First-principles data

zinc-blende GaSb (space group F-43m); r²SCAN+rVV10; formation energy -0.21 eV per atom [measured: formation enthalpy -41.9 kJ/mol, or -0.217 eV per atom]
Sb(N3)3 (space group R-3); r²SCAN+D4; formation energy 0.59 eV per atom
ordered Ta0.5Nb0.5C (space group P4/mmm); r²SCAN+SOC; formation energy -0.72 eV per atom
BaCdAu2(CN)6 (space group P1); r²SCAN; formation energy 0.05 eV per atom
ordered Sn0.5Si0.5O2 (space group I-4); RPBE (remark: doubtful: it includes the strain energy of another functional's geometry); formation energy -1.87 eV per atom
CrB-type NbB; PBE; formation energy -0.80 eV per atom
Cs2NaTlF6 (space group Fm-3m); r²SCAN+rVV10; formation energy -2.74 eV per atom
CuHgSeBr (space group Pmma); HSE06+D3; formation energy -0.36 eV per atom
V3RhB4 (space group Pmmm); PBE; formation energy -0.70 eV per atom
CaMnF5 (space group C2/c); PBE; formation energy -3.08 eV per atom
Gd2PdO4 (space group I4/mmm); r²SCAN; formation energy -2.77 eV per atom
CsSnBi (space group Imm2); r²SCAN+rVV10; formation energy -0.39 eV per atom
LuAlWO6 (space group P312); HSE06; formation energy -2.87 eV per atom
In2NP (space group R3m); PBEsol; formation energy 0.06 eV per atom
Sc2OSe (space group P4/mmm); PBE; formation energy -2.06 eV per atom
Ca2MgTl3 (space group P4/mmm); PBEsol; formation energy -0.37 eV per atom
Rb6Zn2O5 (space group C2/m); r²SCAN+rVV10; formation energy -1.40 eV per atom
buckhornite (Pb2BiAuTe2S3); r²SCAN+rVV10; formation energy -0.44 eV per atom
CaSi2Ge2 (space group P-3m1); PBEsol; formation energy -0.15 eV per atom
Li2Al (space group Cmcm); PBE; formation energy -0.17 eV per atom
AlSi34BC34N2 (space group P3m1); r²SCAN; formation energy -0.32 eV per atom
NaNSiO (space group R3m); PBE; formation energy -0.58 eV per atom
BaMg2BiAs (space group C2/m); PBEsol; formation energy -0.78 eV per atom
ReCoAl2 (space group Fm-3m); r²SCAN; formation energy -0.18 eV per atom
Li4MgN2 (space group I41/amd); r²SCAN; formation energy -0.51 eV per atom
Y3CdC (space group Pm-3m); r²SCAN+rVV10; formation energy -0.44 eV per atom
Mg2ZnTe3 (space group I-4m2); PBEsol; formation energy -0.66 eV per atom
Rb2BeMnO4 (space group C2); PBE; formation energy -1.79 eV per atom
BiAlO3 (space group R3m); MACE-MPA-0+D3(BJ) (machine-learned potential); formation energy -2.33 eV per atom
Bi2Si2O7 (space group P-1), no spin; PBE; formation energy -2.07 eV per atom
LaAgF4 (space group P2_1/m); r²SCAN; formation energy -3.35 eV per atom
ZnPb4 (space group Ccce); PBEsol; formation energy 0.09 eV per atom